DFT results

Crystal & Symmetry & observed & Theory & Remark & ΔH$_f$ [eV per atom] \\
\hline
orthorhombic CsGdMgTe$_3$ & Cmcm & - & r2SCAN+rVV10 & - & -1.45 \\
ScAl2N3 & Imm2 & - & PET-OMat-S (machine-learned potential) & - & -1.45 \\
tetragonal Ca$_2$Al(SO$_4$)$_2$ClF$_2$·4H$_2$O & I4/m & - & DFT (r2SCAN) & - & -1.96 \\
orthorhombic ordered Mg$_{0.75}$Zn$_{0.25}$O & Cmmm & - & MACE-MPA-0 (machine-learned potential) & - & -2.49 \\
Cu2CaSiS3Se & Cm & - & PET-MAD-S 1.6+D3(BJ) (machine-learned potential) & - & -1.01 \\
La2Rh5InB2 & P4/mbm & - & DFT (r2SCAN) & - & -0.71 \\
tellurobismuthite (bismuth(III) telluride) & - & formation enthalpy -0.1642 eV/atom (powder, 298 K, EMF of concentration cells) & DFT (r2SCAN) & - & -0.27 \\
C38H32As2 & C2 & - & r2SCAN+rVV10 & - & 0.04 \\
monoclinic CrNi$_8$Ir$_2$ & C2/m & - & DFT (r2SCAN) & - & 0.03 \\
hexagonal LuTaAs$_2$ & P6$_3$/mmc & - & DFT (LDA) & doubtful: it includes the strain energy of another functional's geometry & -0.86 \\
rhombohedral Y$_2$Au$_{15}$In$_2$ & R$\bar{3}$m & - & DFT (r2SCAN) & - & -0.29 \\
tetragonal Hf$_2$Rh$_2$Sn & P4/mbm & - & DFT (r2SCAN) & - & -0.81 \\